[HSE06 with spin–orbit coupling] tetragonal AgInS₂, p-type transport: highest power factor over relaxation time (300 K) = 12 ×10¹⁰ W/(m K² s), highest power factor over relaxation time (600 K) = 35 ×10¹⁰ W/(m K² s), highest power factor over relaxation time (900 K) = 55 ×10¹⁰ W/(m K² s)
[r²SCAN+rVV10] lanthanum zinc indium selenide (LaZnInSe₃) (space group P2₁/m, monoclinic): nearest neighbours (Zn–Se) = 2.41 Å, nearest neighbours (La–Se) = 3.01 Å, nearest neighbours (In–Se) = 3.04 Å
[r²SCAN with HSE06 band edges] SrCa4O5 (space group C2/m), Ca vacancy, site 4i at 0.4 0 0.6: unpaired electrons (charge -1) = 1, unpaired electrons (charge -2) = 0.00
[EAM (force field)] intermetallic CoCuAl₅ (space group Cm, monoclinic): shear modulus (Hill average) = 37.27 GPa, Young's modulus (Hill average) = 98.70 GPa, Poisson's ratio (Hill average) = 0.324, longitudinal speed of sound in a polycrystal = 5.967 km/s, transverse speed of sound in a polycrystal = 3.042 km/s, elastic Debye temperature = 410.0 K
[r2SCAN] lanthanum scandium phosphide (La₂ScP₃) (space group P-3m1, trigonal): resistivity times mean free path along worst axis = 202 ×10⁻¹⁶ Ω m²
[PBEsol] intermetallic Sc₃Ni₄Zn₂ (space group C2/m, monoclinic): bulk modulus = 120 GPa
[vdW-DF3-opt2] Cu2ZnGeSe4 (space group I-4): lattice constant a = 5.627 Å, lattice constant c = 11.158 Å [experiment: a = 5.607, c = 11.04 Å (powder XRD)]
[r²SCAN+rVV10] TaOF3 (space group Cmcm): mean phonon frequency (Ta) = 195 cm-1, mean phonon frequency (O) = 467 cm-1, mean phonon frequency (F) = 318 cm-1
[r2SCAN] Be₂GeSiP₄ (space group I-4, tetragonal), at 300 K: lattice thermal conductivity (a) = 78 W/(m K), lattice thermal conductivity (b) = 78 W/(m K), lattice thermal conductivity (c) = 73 W/(m K)
[r2SCAN] ZnVO(AsO₄) (space group Pnma, orthorhombic): hole mass (along b) = 1.8 m_e, hole mass (along c) = 49 m_e
[r2SCAN] MoBe3Cd4Sn8P16 (space group I-4): bulk modulus = 71 GPa
[WC] intermetallic Y₄Zn₂MgAl (space group P4/mmm, tetragonal), 1 + 1 superlattice: density of states within about 0.4 eV of the Fermi level = 0.798 states/eV per atom
[MS1] intermetallic HfZr₂Ru₃ (space group P4/mmm, tetragonal): volume = 17.1 Å³ per atom
[r2SCAN] gold gallium antimonide (Au₈GaSb₂) (space group C2/m, monoclinic): interband ε2 (3 eV) = 10, interband ε2 (5 eV) = 4.9
[r2SCAN] intermetallic NbV₄CrAu₂ (space group P-4m2, tetragonal), (110) facet: work function = 4.14 eV
[r2SCAN] strontium platinum oxide (Sr₂PtO₄) (space group Cmmm, orthorhombic): volume = 16.9 Å³ per atom
[PET-OMat-S (machine-learned potential)] intermetallic Ti₂Pt₂In (space group P4/mbm, tetragonal): lowest optical phonon at the zone centre (negative if imaginary) = 61.73 cm⁻¹
[r²SCAN+U] sodium zinc chromium oxide (Na₄ZnCr₃O₈) (space group R-3m, rhombohedral): magnetisation = 0.57 T, spin polarisation at Fermi level = 100 %
[r²SCAN+rVV10] cobalt palladium telluride (CoPd₂Te₆) (space group P-31m, trigonal): unscreened plasma energy of free electrons = 4.35 eV, least unscreened plasma energy over polarisations = 3.83 eV, lowest plasmon = 18.20 eV, plasmonic quality −ε1/ε2 at 633 nm = 0.39, sunlight absorbed by an opaque piece = 35 %, daylight through a 10 nm film = 22 %
[r²SCAN+rVV10] C6H9Cl3O (space group P21/c): energy above hull = 181 meV/atom, cohesive energy = 4.17 eV/atom, density = 1.57 g/cm³
[HSE06] Rb2KNpCl8 (space group P2/m): theoretical least direct gap = 2.05 eV
[r2SCAN] strontium lanthanum selenide (SrLaSe₂) (space group P4/mmm, tetragonal), spin-orbit: if heavy: phonon-limited resistivity at 300 K along the best direction = 20.06 μΩ cm, ratio of the highest to the lowest resistivity by direction = 1.02, phonon-limited resistivity at 77 K by Ziman's formula in r2SCAN, with any correction for spin-orbit coupling = 3.79 μΩ cm, rise of the phonon-limited resistivity with temperature at 300 K in r2SCAN, with any correction for spin-orbit coupling = 0.350 % per K, Drude lifetime of the electrons at 300 K in r2SCAN, with any correction for spin-orbit coupling = 14.9 fs, plasma energy in r2SCAN, with any correction for spin-orbit coupling = 4.02 eV
[r²SCAN+rVV10] TlCrSnS4 (space group Pm): Neel temperature = 75 K, mean field temperature = 179 K, Curie Weiss temperature = 26 K, magnon bandwidth = 52 meV, fastest magnon speed = 12 km/s
[r²SCAN and r²SCAN+rVV10] barium magnesium bismuth arsenide (Ba₂MgBiAs) (space group Cmc2₁, orthorhombic): highest polar longitudinal frequency = 245 cm-1
[r2SCAN] SrGa₂(P₂O₇)₂ (space group P-1, triclinic): highest polar longitudinal frequency = 1281 cm-1
[r²SCAN with spin–orbit coupling] LiBaAlF6 (space group P21/c), electrons: Seebeck coefficient at 300 K (doping 1e+18 per cm³) = -422 μV/K, Seebeck coefficient at 300 K (doping 1e+19 per cm³) = -230 μV/K, Seebeck coefficient at 300 K (doping 1e+20 per cm³) = -77 μV/K
[r²SCAN+rVV10] strontium palladium nitride (Sr₆PdN) (space group C2/m, monoclinic): cohesive energy = 2.99 eV/atom, density = 3.51 g/cm³
[HSE06] intermetallic Ag₃Au₃Zn₄ (space group C2/m, monoclinic): volume = 16.2 Å³ per atom
[r2SCAN] Bi2O2S (space group Pnnm): shear modulus = 30 GPa, Young's modulus = 77 GPa
[r²SCAN+U] Li₄CrSbO₆ (space group C2, monoclinic): bulk modulus = 110 GPa
[HSE06] thallium iron iridium oxide (TlFeIrO₆) (space group P312, trigonal): theoretical band gap = 1.01 eV
[BEEF-vdW] aluminum indium arsenide (Al₅InAs₆) (space group P-31m, trigonal): volume = 19.7 Å³ per atom